Calculated properties

formula & symmetry & system & method & remark & result & experimental value \\
\hline
Cs4F3Br & Pmmm & - & HSE06 & - & length of lattice vector a 4.425 Å; b 6.685 Å; unit-cell parameter c 9.202 Å; volumetric mass density 4.078 g/cm³; mean nearest-neighbour distance 3.082 Å & - \\
C7H6O4N3S2Cl & P1 & - & r2SCAN+rVV10 & - & V/N 11.1 A^3/atom & volume = 11.34 Å³/atom (130 K, diffraction) \\
WMo3Se4S4 & P3m1 & - & r2SCAN+rVV10 & - & S 3p-band center vs. VBM (occupied states) -4.17 eV & - \\
tetragonal barium magnesium germanide BaMg4Ge2 & P4_2/mnm & - & r2SCAN & - & formation enthalpy -0.38 eV/atom & - \\
hexagonal titanium palladium selenide Ti6PdSe2 & P-62m & in the unit cell of Zr6PdSe2 & HSEsol & - & mean density of states in a window of roughly ±0.2 eV centred on EF 0.432 states/eV per atom & - \\
orthorhombic intermetallic MgRhPt & Imma & - & r2SCAN & - & V/N 16.5 A^3/atom & - \\
Co5Ir & P-62m & - & r2SCAN & - & volumetric mass density 11.81 g/cm³; cohesive energy 5.11 eV/atom; Fermi-level density of states 0.74 per eV per atom & - \\
monoclinic NbOFBr2 & C2 & - & SevenNet-l3i5+D3(BJ) (machine-learned potential) & - & frequency of the lowest Γ-point optical mode (negative values denote imaginary frequencies) 43.37 cm^-1 & - \\
tetragonal DyBi2O4I & P4/mmm & tellurium atom occupying an iodine lattice site & r2SCAN with HSE06 band edges & 4f levels left out & (0/-) defect level above the top of the valence band 1.18 eV; (0/-) defect level below the bottom of the conduction band 0.99 eV & - \\
orthorhombic Mn2(HPO3)F2 & Pnma & - & r2SCAN+U & - & phonon cutoff frequency 2547 cm^-1; maximum ωLO(Γ) 2547 cm^-1; ⟨ωph⟩ 490 cm^-1; Debye temperature ΘD based on the mean phonon frequency ⟨ω⟩ 940 K; max. phononic bandgap width 1401 cm^-1; ZPVE 91.1 meV per atom & - \\
triclinic silver orthogermanate & P-1 & - & r2SCAN & - & average volume of silver atoms by Bader partitioning 18.3 Å3; average volume of germanium atoms by Bader partitioning 7.7 Å3; average volume of oxygen atoms by Bader partitioning 12.5 Å3 & - \\
monoclinic sodium gold bromide NaAuBr4 & P2_1/c & - & r2SCAN + SOC & - & r²SCAN energy gap with spin-orbit interaction 1.24 eV & - \\